{"formula": "Zr3Tc2Cu intermetallic", "sg": "P4/mmm", "xc": "r²SCAN", "⟨V_Bader⟩(Zr) [Å^3]": 14.2, "⟨V_Bader⟩(Tc) [Å^3]": 22.1, "⟨V_Bader⟩(Cu) [Å^3]": 18.9}
{"formula": "Cs2Zn(SO4)2·6H2O", "sg": "P2_1/c", "xc": "r²SCAN", "44 component of the elastic stiffness tensor in Voigt notation [GPa]": 8.5, "55 component of the elastic stiffness tensor in Voigt notation [GPa]": 14.1, "66 component of the elastic stiffness tensor in Voigt notation [GPa]": 5.4, "15 component of the elastic stiffness tensor in Voigt notation [GPa]": -6.6, "25 component of the elastic stiffness tensor in Voigt notation [GPa]": 0.7, "35 component of the elastic stiffness tensor in Voigt notation [GPa]": -4.2}
{"formula": "potassium copper niobium sulfide KCu2NbS4", "sg": "Ama2", "xc": "r²SCAN shifted to the HSE06 gap", "direct absorption onset at α = 1 μm⁻¹ [eV]": 2.91, "calculated absorption edge offset above Eg [eV]": 0.19, "direct absorption onset at α = 10 μm⁻¹ [eV]": 3.20, "α at 589 nm (direct transitions only) [per μm]": 0.00, "ideal solar cell efficiency for a 0.5 μm thick absorber with direct absorption only [%]": 5.4}
{"formula": "perovskite TbScO3", "xc": "r²SCAN", "remark": "4f levels left out", "calculated VBM–CBM gap [eV]": 5.07, "experiment": "TbScO3 (Pnma): band gap = 5.61 eV (film, ellipsometry)"}
{"formula": "CaAl2O(BO3)2", "sg": "R-3c", "case": "at 600 K", "xc": "r²SCAN", "100 × F_cubic/F_harmonic at classical thermal displacements": 19, "percent 4-phonon contribution to τ⁻¹ of heat-carrying phonons": 39, "wave-like tunneling share of κL in percent": 36}
{"formula": "Sc3AgAl3Ge2", "sg": "P31m", "case": "neutral Al vacancy, 27-atom cell, from the pure elements", "xc": "LDA", "remark": "doubtful: it includes the strain energy of another functional's geometry", "formation energy E_f [eV]": 1.18}
{"formula": "CaPb2UO6", "sg": "P21/c", "case": "electrons", "xc": "HSE06 + spin-orbit coupling", "remark": "The electrons are so heavy that they may hop rather than move in bands, which the calculation assumes", "max. power factor/τ (T = 300 K) [×10¹⁰ W/(m K² s)]": 5.1, "max. power factor/τ (T = 600 K) [×10¹⁰ W/(m K² s)]": 5.0, "max. power factor/τ (T = 900 K) [×10¹⁰ W/(m K² s)]": 4.1}
{"formula": "LaAu4In3 intermetallic", "sg": "R-3m", "xc": "r²SCAN", "bulk modulus B0 [GPa]": 75}
{"formula": "Lu2C3N6", "sg": "C2/m", "xc": "mTASK", "remark": "doubtful", "hole effective mass mh* harmonically averaged over directions [m0]": 1.626}
{"formula": "Cu2 Ge1 Hg1 S3 Te1", "sg": "Cm", "xc": "Boltzmann equation in r²SCAN", "coherence fraction κC/(κP + κC) at 300 K from r2SCAN BTE calculations [%]": 7.33, "κph anisotropy (most conductive over least conductive direction) at T = 300 K in r2SCAN": 1.4, "κ_lat along the lowest-conductivity axis (T = 300 K, r²SCAN) [W m⁻¹ K⁻¹]": 1.04, "average frequency-normalised phonon broadening at 300 K at the r2SCAN level [%]": 4.1, "lattice thermal conductivity (κxx + κyy + κzz)/3 at 300 K (r2SCAN, BTE) [W m⁻¹ K⁻¹]": 1.31}
{"formula": "Zr6MoBi2 intermetallic", "sg": "P-62m", "xc": "r²SCAN", "molybdenum electric field gradient (Vzz) [×10²¹ V/m²]": 4.07, "EFG asymmetry parameter η at the Mo site": 0.00, "Mo quadrupolar coupling constant CQ (absolute value) [MHz]": 2.17, "maximum molybdenum nuclear quadrupole resonance (NQR) frequency [MHz]": 0.650, "bismuth electric field gradient (Vzz) [×10²¹ V/m²]": 2.35, "EFG asymmetry parameter η at the Bi site": 0.00}
{"formula": "V5W3", "sg": "Cmmm", "xc": "r²SCAN", "bulk modulus B0 [GPa]": 238}